Laboratory data

Task: give the experimental result for CsCdBr3 (P63/mmc, Z = 2, X-ray diffraction).
Answer: volume of the conventional unit cell 343 Å³

Q: What volume of the conventional unit cell has been measured for NdH9C6O9F6 (P-1, 62 atoms per cell, 293 K, diffraction)?
A: 687 Å³.

Q: What volume of the conventional unit cell has been measured for Pu5Ir3 (W5Si3 type, I4/mcm, Z = 4, X-ray diffraction)?
A: 684 Å³.

Q: What volume of the conventional unit cell has been measured for MgNi2Sb (Cu2AlMn type (L21), Fm-3m, 16 atoms per cell)?
A: 222 Å³.

Task: give the experimental result for MnSe (alpha, NaCl type, Fm-3m, Z = 4).
Answer: volume of the conventional unit cell 163 Å³

Task: give the experimental result for LiMn4O8 (P213, Z = 4, 293 K, diffraction).
Answer: volume of the conventional unit cell 542 Å³

Task: give the experimental result for LiNO3 (G0_1 type, R-3c, hexagonal axes, 30 atoms per cell).
Answer: volume of the conventional unit cell 289 Å³

Q: What volume of the conventional unit cell has been measured for C7H5ClNO (P-1, 30 atoms per cell, 293 K, diffraction)?
A: 343 Å³.

Task: give the experimental result for H4C5N2O2 (P21/m, 26 atoms per cell, 293 K, diffraction).
Answer: volume of the conventional unit cell 264 Å³